Computed values

DFT-r2SCAN gives niobium gold carbide (Nb3AuC2) in P6_3/mmc a 4d-projected electron count per Nb site in the occupied bands of 4.0, an occupied Nb 4d band centre relative to E_F of -3.74 eV, a 5d-projected electron count per Au site in the occupied bands of 9.6, an occupied Au 5d band centre relative to E_F of -4.63 eV, a 2p-projected electron count per C site in the occupied bands of 3.2 and an occupied C 2p band centre relative to E_F of -4.77 eV.
DFT (LDA) gives magnesium sulphate in Pmn2_1 a calculated energy band gap of 5.55 eV.
DFT-PBEsol gives francium lutetium selenide (FrLuSe2) in R-3m (+0.8% biaxial strain parallel to (10-10)) a softest optical mode frequency at q = 0 (negative if unstable) of 42.90 1/cm, an average ε_∞ of 6.226 and a n_∞ (orientational average) of 2.495.
r²SCAN+rVV10 gives C7H8KNO3 in P2_1/c a main component V_zz of the EFG tensor at K of 1.65 ×10²¹ V/m², a K quadrupolar asymmetry parameter η_Q of 0.53, a modulus of the potassium nuclear quadrupole coupling e²Qq/h of 2.41 MHz, a position of the highest-frequency peak in the potassium NQR spectrum of 1.26 MHz, a main component V_zz of the EFG tensor at N of -7.87 ×10²¹ V/m² and a N quadrupolar asymmetry parameter η_Q of 0.31.
DFT-r2SCAN predicts that PdBi intermetallic in P2_1/c has a mean atomic volume of 21.4 Å³ per atom. Experiment gives PdBi (P63/mmc) a volume of 22.04 Å³/atom (diffraction).
DFT-r2SCAN gives magnesium boron nitride in P4/mmm (-1.2% [001] uniaxial strain) an average strain perpendicular to the loading direction of 0.213 %.
DFT-r2SCAN predicts that alpha-Ti2Se has a Fermi-level density of states of 0.63 per eV per atom.
DFT-r2SCAN predicts that ordered Cs0.5K0.5CaP in P4mm has a harmonic mean of the directional hole effective masses of 0.837 m_e and a median of the optical transition energies of 4.369 eV.
DFT-r2SCAN predicts that the 99Ru Mössbauer parameters of lanthanum ruthenium germanide (La2RuGe2) in C2/m has an isomeric shift of ruthenium referred to Ru metal of -0.43 mm/s, an electric quadrupole interaction parameter eQV_zz for ruthenium of -0.26 mm/s, a main component V_zz of the EFG tensor at Ru of -3.31 ×10²¹ V/m² and a Ru quadrupolar asymmetry parameter η_Q of 0.31.
DFT-r2SCAN gives a CuPS3(101) slab in P4_2/mnm (top layer S, then Cu, from the bulk band edges) a surface EA of 4.01 eV.
r²SCAN with HSE06 band edges gives interstitial H in AlF3 in P4/nmm a ZPL energy for hole capture by the -1 charge state of 6.58 eV, a reorganization energy for hole capture by the q = -1 defect of 3.79 eV, an avg. phonon energy (h⁺ capture at q = -1) of 60 meV, a lower limit on the Huang–Rhys factor for hole capture by a center of charge -1 of 63.6, a ΔE_b (classical, nonradiative hole capture, q = -1) of 0.51 eV and a peak photon energy emitted if hole capture by the -1 charge state is radiative of 2.79 eV.
r²SCAN+rVV10 predicts that ZnTe(110) on top of cubic CdSe(110) has a work of interfacial separation of 0.936 J m-2, a shortest interatomic distance across the interface of 2.45 Å and an interface dipole of 0.0101 eV.
DFT-r2SCAN gives titanium rhodium boride (Ti2Rh6B) in Fm-3m a 3d-projected electron count per Ti site in the occupied bands of 2.7, an occupied Ti 3d band centre relative to E_F of -2.51 eV, a 4d-projected electron count per Rh site in the occupied bands of 8.2, an occupied Rh 4d band centre relative to E_F of -3.14 eV, a 2p-projected electron count per B site in the occupied bands of 2.4 and an occupied B 2p band centre relative to E_F of -5.26 eV.
DFT-r2SCAN predicts that CaPdIn intermetallic in Pnma has a λ of 0.30, a relative contribution of the three lowest phonon branches to λ of 24 %, a superconducting critical temperature T_c of 0.00 K, an anisotropic T_c of 0.00 K, a γ (with electron-phonon mass enhancement) of 4.0 mJ/(K² mol of formula units) and a spin-summed Fermi-level DOS of 0.44 per eV per atom.
PET-OMat-S (machine-learned potential) gives Zr10Ga2CdIn3 in Fmm2 a bulk modulus of 98 GPa.
DFT-r2SCAN gives strontium palladium platinum antimonide (Sr2Pd4PtSb3) in P-4m2 a ΔH_f of -0.75 eV atom⁻¹.
r²SCAN+rVV10 gives P21/m PbTi3O7(100) on F-43m SiGe(110) a work of interfacial separation of 1.48 J m-2, a shortest interatomic distance across the interface of 1.64 Å and an interface dipole of -1.27 eV.
r²SCAN+rVV10 gives amorphous Sn80Hf20 oxide (remark: a learned potential made the glass) a mass density ρ_m of 7.120 g/cm3, a Young's modulus of 137.790 GPa, an average cation coordination of 5.970, an average nearest-neighbor bond length of 2.079 Å and an energy of formation ΔE_f of -2.133 eV atom⁻¹.
r²SCAN+U gives strontium indium molybdenum oxide (Sr2InMoO6) in P2_1/c a strontium phonon band centre of 131 1/cm, an indium phonon band centre of 184 1/cm, a molybdenum phonon band centre of 261 1/cm and an oxygen phonon band centre of 389 1/cm.
r²SCAN+rVV10 predicts that spinel Sc2MgTe4 has an average self-force constant of Mg of 78 N/m, an average self-force constant of Sc of 96 N/m and an average self-force constant of Te of 91 N/m.
r²SCAN+rVV10 gives the (110) face of Cs3AgSn4 intermetallic in Pmmn (remark: may be polar) a surface energy of 0.30 J m-2.
DFT-r2SCAN gives Pt2B in Fddd a ρλ figure of merit along the worst transport axis of 13.2 ×10⁻¹⁶ Ω m².
DFT-r2SCAN gives TaTi3Cu6Ga2 intermetallic in Cm a ΔH_f of -0.08 eV atom⁻¹.
r²SCAN with HSE06 band edges predicts that largely disordered Hf3Cu on amorphous HfO2 (remark: a learned potential made the glass; doubtful) has a hole barrier height of 4.376 eV.
DFT-r2SCAN gives calcium palladium arsenide (CaPdAs2) in Cmcm a Ca 3d PDOS at E_F (states/eV/Ca atom) of 0.11, a Pd 4d PDOS at E_F (states/eV/Pd atom) of 0.070, an As 4s PDOS at E_F (states/eV/As atom) of 0.031 and an As 4p PDOS at E_F (states/eV/As atom) of 0.16.
PBEsol+D3 predicts that MgHg5Se4Te2 in P3m1 has a mean atomic volume of 30.1 Å³ per atom.
r²SCAN with HSE06 band edges gives the crystalline W3Mo/amorphous HfO2 interface, with 7 interfacial O atoms per nm² (remark: a learned potential made the glass; doubtful) a hole barrier height of 3.855 eV.
DFT-r2SCAN gives cesium barium beryllium fluoride (Cs2BaBe2F8) in R-3m a main component V_zz of the EFG tensor at Cs of -1.13 ×10²¹ V/m², a Cs quadrupolar asymmetry parameter η_Q of 0.00, a modulus of the cesium nuclear quadrupole coupling e²Qq/h of 0.094 MHz, a position of the highest-frequency peak in the cesium NQR spectrum of 0.020 MHz, a main component V_zz of the EFG tensor at Ba of -13.5 ×10²¹ V/m² and a Ba quadrupolar asymmetry parameter η_Q of 0.00.
r²SCAN+rVV10 gives the (110) surface of TiRuRhAl in F-43m (8.5 Å film) (remark: doubtful: it includes the strain energy of another functional's geometry) a surface energy of 2.92 J m-2.
DFT-PBEsol predicts that AlZn4LiSi6S6 in Cmc2_1 has a mass per unit volume of 3.09 g/cm3 and a ΔE vs. competing phases of 44 meV per atom.
r²SCAN+rVV10 predicts that La4Ir2Ag intermetallic in R-3m has a wavelength of the dip in reflectivity of 430 nm and a minimum reflectance of the dip of 36 %.
DFT-r2SCAN gives lithium copper oxide (LiCuO2) in C2/m (T = 300 K) a κ_L along a of 5.6 W/(m K), a LTC along the b-axis of 34 W/(m K) and a lattice thermal conductivity along the c axis of 7.6 W/(m K).